Simulation summary

[r2SCAN+rVV10] rhombohedral Hf₂IrTe₂ [R3̄m]: volume = 25.6 Å³/atom
[r2SCAN+U] monoclinic MnTaO₄ [P2₁/c]: volume = 11.3 Å³/atom
[GFN1-xTB (tight binding)] CuAu-ordered InGaP2 [P-4m2], -1.5% biaxial strain in the (001) plane: volume = 23.7 Å³/atom
[GGA-PBE] NbO(PO4) [P4/nmm]: volume = 12.7 Å³/atom; vs experiment: NbO(PO4) (P4/n): volume 11.97 Å³/atom (298 K, diffraction)
[r2SCAN+D4] Bi3CdO5I [P-1]: volume = 19.3 Å³/atom
[r2SCAN+rVV10] CaMnO2 [Fd-3m]: volume = 12.1 Å³/atom
[r2SCAN+rVV10] Cs2KLiCl4 [I-42d]: volume = 32.1 Å³/atom
[r2SCAN+rVV10] tetragonal Rh₂CoSb [I4/mmm]: volume = 14.4 Å³/atom
[r2SCAN+rVV10] orthorhombic ScSeBr [Pmmn]: volume = 26.7 Å³/atom
[r²SCAN] monoclinic La₂ZnGeN₄ [P2₁/m]: volume = 14.0 Å³/atom
[GGA-PBEsol] tetragonal RaNH [I4mm]: volume = 18.5 Å³/atom
[r²SCAN] tetragonal ZrIn [P4/nmm]: volume = 23.2 Å³/atom